Laboratory data

- BiFeO3 (R3c, rhombohedrally distorted perovskite, 300 K): static permittivity (experimental) 53
- TbMnO3 (Pnma, along b, 5 K): static permittivity (experimental) 18.33
- Al0.68Sc0.32N (P63mc, along c): static permittivity (experimental) 16.8
- La2MgSnO6 (P21/c, powder): static permittivity (experimental) 19.7
- NaBr (Fm-3m): static permittivity (experimental) 6.28